Calculated properties

Compound  Space group  experiment  Theory  Result
La₅RhSe₄  No. 139  -  r2SCAN+rVV10  shear modulus of elasticity 34.3 GPa; elastic modulus 88.9 GPa; Poisson's coefficient ν 0.29; mass density 6.64 g cm⁻³; bulk modulus B 71.7 GPa; elastic anisotropy index Aᵁ 1.6
CuLaPdSi₂  No. 119  -  r²SCAN  shear modulus of elasticity 65.1 GPa; elastic modulus 166 GPa; Poisson's coefficient ν 0.27; mass density 6.84 g cm⁻³; bulk modulus B 121 GPa; elastic anisotropy index Aᵁ 0.17
Gd2S3-type Sc2O3  Pnma  Sc2O3 (Ia-3): shear modulus = 90.5 GPa (on a polycrystal), Young's modulus = 241.24 GPa (ceramic, transparent, low porosity), Poisson's ratio = 0.288 (polycrystal, 99.8% dense, ultrasonic pulse-echo), bulk modulus = 189 GPa (powder, equation of state); Sc2O3 (cubic, Ia-3): density = 3.864 g/cm³ (298 K)  r²SCAN  shear modulus of elasticity 81.7 GPa; elastic modulus 213 GPa; Poisson's coefficient ν 0.30; mass density 4.44 g cm⁻³; bulk modulus B 175 GPa; elastic anisotropy index Aᵁ 1.0
Al₂Ta  No. 62  -  r²SCAN  shear modulus of elasticity 95 GPa; elastic modulus 235 GPa
AlBr₂Cl₄Rh  No. 2  -  r2SCAN+rVV10  shear modulus of elasticity 9 GPa; elastic modulus 22 GPa
Al₁₁RhY  No. 12  -  r²SCAN  shear modulus of elasticity 42.9 GPa; elastic modulus 112 GPa; Poisson's coefficient ν 0.31; mass density 3.75 g cm⁻³; bulk modulus B 98.0 GPa; elastic anisotropy index Aᵁ 0.53
Al₂C₂Nb₃Ti  No. 156  -  r²SCAN  shear modulus of elasticity 122 GPa; elastic modulus 297 GPa
SrLa8MgSi6O26  P3  -  r²SCAN  shear modulus of elasticity 53 GPa; elastic modulus 139 GPa
DyGePd₂  No. 62  -  r²SCAN  shear modulus of elasticity 46.3 GPa; elastic modulus 124 GPa; Poisson's coefficient ν 0.34; mass density 10.3 g cm⁻³; bulk modulus B 129 GPa; elastic anisotropy index Aᵁ 0.20
Ba₂Co₄La₂O₁₁  No. 10  -  r2SCAN+U  shear modulus of elasticity 73.2 GPa; elastic modulus 187 GPa; Poisson's coefficient ν 0.28; mass density 6.61 g cm⁻³; bulk modulus B 139 GPa; elastic anisotropy index Aᵁ 0.13
CuLiO₂  No. 12  -  r²SCAN  shear modulus of elasticity 49.0 GPa; elastic modulus 125 GPa; Poisson's coefficient ν 0.27; mass density 4.58 g cm⁻³; bulk modulus B 76.3 GPa; elastic anisotropy index Aᵁ 3.4
B1 PbTe  -  shear modulus = 21.1 GPa (rock salt, ultrasonic sound velocity), Young's modulus = 58 GPa  r2SCAN+rVV10  shear modulus of elasticity 28 GPa; elastic modulus 69 GPa
AsLaNbO  No. 129  -  r²SCAN  shear modulus of elasticity 48.1 GPa; elastic modulus 124 GPa; Poisson's coefficient ν 0.29; mass density 6.82 g cm⁻³; bulk modulus B 96.0 GPa; elastic anisotropy index Aᵁ 0.49
CoLaMnSi₂  No. 119  -  r²SCAN  shear modulus of elasticity 79.0 GPa; elastic modulus 187 GPa; Poisson's coefficient ν 0.18; mass density 5.96 g cm⁻³; bulk modulus B 97.9 GPa; elastic anisotropy index Aᵁ 0.34
Al₅Co₆Sc  No. 65  -  r²SCAN  shear modulus of elasticity 119 GPa; elastic modulus 286 GPa; Poisson's coefficient ν 0.20; mass density 6.15 g cm⁻³; bulk modulus B 156 GPa; elastic anisotropy index Aᵁ 0.10
Pt₄Sb₄TiZr₂  No. 121  -  r²SCAN  shear modulus of elasticity 52.9 GPa; elastic modulus 139 GPa; Poisson's coefficient ν 0.32; mass density 10 g cm⁻³; bulk modulus B 127 GPa; elastic anisotropy index Aᵁ 0.14
InIr₂Zr  No. 139  -  r²SCAN  shear modulus of elasticity 96.7 GPa; elastic modulus 252 GPa; Poisson's coefficient ν 0.30; mass density 14.3 g cm⁻³; bulk modulus B 211 GPa; elastic anisotropy index Aᵁ 0.33
Al₂Hf₆N  No. 225  -  GGA-PBEsol  shear modulus of elasticity 53 GPa; elastic modulus 140 GPa
NaCl-type BiSc  -  -  r2SCAN+rVV10  shear modulus of elasticity 37.6 GPa; elastic modulus 94.8 GPa; Poisson's coefficient ν 0.26; mass density 7.88 g cm⁻³; bulk modulus B 66.1 GPa; elastic anisotropy index Aᵁ 1.0
Al₃CaZn₂  No. 191  -  r²SCAN  shear modulus of elasticity 31.8 GPa; elastic modulus 82.7 GPa; Poisson's coefficient ν 0.30; mass density 3.75 g cm⁻³; bulk modulus B 68.0 GPa; elastic anisotropy index Aᵁ 0.21
InZr₅  No. 65  -  r²SCAN  shear modulus of elasticity 35.9 GPa; elastic modulus 95.7 GPa; Poisson's coefficient ν 0.33; mass density 6.94 g cm⁻³; bulk modulus B 95.9 GPa; elastic anisotropy index Aᵁ 1.4
Pd5Bi  Cmmm  -  r²SCAN  shear modulus of elasticity 39.5 GPa; elastic modulus 109 GPa; Poisson's coefficient ν 0.38; mass density 12.5 g cm⁻³; bulk modulus B 156 GPa; elastic anisotropy index Aᵁ 1.0
MnNbO4  Pm  MnNbO4 (rutile, P42/mnm): density = 5.02 g/cm³ (293 K, pycnometry)  r2SCAN+U  shear modulus of elasticity 60.3 GPa; elastic modulus 152 GPa; Poisson's coefficient ν 0.26; mass density 4.98 g cm⁻³; bulk modulus B 84.5 GPa; elastic anisotropy index Aᵁ 1.8
Mg2Rh2Ga3  C2/m  -  r²SCAN  shear modulus of elasticity 42.6 GPa; elastic modulus 111 GPa; Poisson's coefficient ν 0.31; mass density 6.63 g cm⁻³; bulk modulus B 91.4 GPa; elastic anisotropy index Aᵁ 1.4